Simulation summary

## tetragonal Rh-Ir-Pt compound Rh6IrPt in P4/mmm, #123
r²SCAN results
volume: 14.0 Å³/atom

## orthorhombic Mg-La-Pt-Pd compound Mg4La2PtPd in Amm2, #38
PBEsol results
volume: 22.9 Å³/atom

## monoclinic CsKScBiTe4 in P2/m, #10
LDA results
volume: 34.5 Å³/atom

## CoNiAl2 in P4/mmm
r²SCAN results
volume: 11.6 Å³/atom

## RhSn2 in Cmce
PBEsol results
volume: 20.2 Å³/atom
measured: RhSn2 (I4/mcm): volume 19.37 Å³/atom (diffraction)

## orthorhombic Fe-Rh-Cu compound FeRhCu4 in Amm2, #38
r²SCAN results
volume: 12.1 Å³/atom

## monoclinic palladium titanium oxide PdTiO2 in P2_1/m, #11
r2SCAN+U results
volume: 12.4 Å³/atom

## orthorhombic Mn-Ga-In compound Mn4GaIn in Cmmm, #65
r²SCAN results
volume: 12.7 Å³/atom

## D023 HfAl3
r²SCAN results
volume: 16.8 Å³/atom

## tetragonal Be2TeSe in I-42d, #122
r²SCAN results
volume: 19.8 Å³/atom

## orthorhombic Sr-Pd-Zn compound SrPdZn in Pnma, #62
r²SCAN results
volume: 22.2 Å³/atom

## cubic Ca6SiGeO2 in Fm-3m, #225
PBEsol results
volume: 20.4 Å³/atom